| formula | symmetry | case | expt. | method | remark | net spin moment [μ_B/atom] |
|---|---|---|---|---|---|---|
| Mg3Pt6CoNi2 | C2/m | - | - | PBEsol | - | 0.31 |
| tetragonal RhNiCu₂ | I4̄m2 | (100) slab, 7.3 Å thick layer | - | LDA | - | 0.16 |
| Ba2NiAlN3 | Pca21 | - | - | r2SCAN+rVV10 | - | 0.00 |
| monoclinic La₂Ni₂O₅ | C2/c | pressure: 4 GPa | - | PBEsol | - | 0.13 |
| L21 MnFe₂Ge | - | - | MnFe2Ge (hexagonal DO19, P63/mmc): saturation moment per atom 1.255 μB (5 K, vibrating sample magnetometry) | r2SCAN | - | 1.69 |
| orthorhombic Fe₂CoNi | Pmmm | - | - | PBEsol | - | 1.83 |
| cubic VCrCoGa | F4̄3m | - | - | r2SCAN | - | 0.25 |
| TiV2S7 | P21/m | - | - | r2SCAN+rVV10 | the magnetic order is undecided | 0.20 |
| HfTi2TaN4 | I4/mmm | - | - | r2SCAN | - | 0.00 |
| tetragonal Rb₂MoI₂Cl₄ | I4/mmm | - | - | r2SCAN+U+rVV10 | - | 0.00 |
| Mn2C | Pnnm | +0.8% uniaxial strain along [010] | - | SCAN | - | 1.73 |
| YCo4Ga | F-43m | -3% uniaxial strain along [001], other dimensions held | unstrained YCo4Ga (alloy, P6/mmm): saturation moment per atom 0.7167 μB (4 K, magnetisation to 9 T) | HSE06 | - | 1.18 |
| CuC5O2N2H3Br | Pmc21 | - | - | r2SCAN+rVV10 | - | 0.07 |
| tetragonal V₂Ir₂Pd | P4/mbm | - | - | r2SCAN | - | 0.00 |
| hexagonal YbIr₆Si₄ | P6̄m2 | - | - | r2SCAN | - | 0.00 |
| CsNa2HgF6 | C2/m | - | - | r2SCAN | - | 0.00 |